formula & space group & method & average volume per atom [Å³ per atom] & expt. \\
\hline
B2 CdAg & - & PET-OMAD-S (machine-learned potential) & 18 & volume = 18.46 Å³/atom (diffraction) \\
FeHfTe & P$\bar{3}$m1, #164 & r²SCAN+rVV10 & 23 & - \\
ScAg$_{2}$ & I4/mmm, #139 & DFT-PBEsol & 18 & - \\
BaAl$_{2}$O(BO$_{3}$)$_{2}$ & Cm, #8 & DFT-r2SCAN & 16 & - \\
LiNiH$_{2}$ & P4/mmm, #123 & DFT-PBEsol & 6 & - \\
Li2MgAs & F-43m & DFT-PBE & 18 & - \\
Ag$_{3}$NbS$_{4}$ & P$\bar{4}$3m, #215 & DFT-r2SCAN & 28 & - \\
Cd$_{2}$ZnTe$_{3}$ & I$\bar{4}$m2, #119 & Stillinger-Weber (force field) & 32 & - \\
C15 HfNi2 & Fd-3m & DFT-PBEsol & 13 & volume = 13.72 Å³/atom (diffraction) \\
half-Heusler TiNiSn & F-43m & PET-OMAD-S (machine-learned potential) & 17 & volume = 17.47 Å³/atom (diffraction) \\
Cu$_{3}$PSeS$_{3}$ & P2$_{1}$, #4 & r²SCAN+rVV10 & 18 & - \\
AuAg$_{2}$AsS$_{4}$ & P$\bar{4}$2m, #111 & DFT-PBEsol & 22 & - \\
TbPtGe & Pnma, #62 & DFT-PBE & 20 & volume = 18.98 Å³/atom (diffraction) \\
Au$_{2}$Bi & Fd$\bar{3}$m, #227 & r²SCAN+D3(BJ) & 21 & volume = 20.87 Å³/atom (diffraction) \\
LiNi$_{2}$FeO$_{4}$ & I4/mmm, #139 & r²SCANh & 9 & - \\
scheelite ZrGeO$_{4}$ & - & PET-MAD-S 1.6 (machine-learned potential) & 10 & volume = 10.41 Å³/atom (diffraction) \\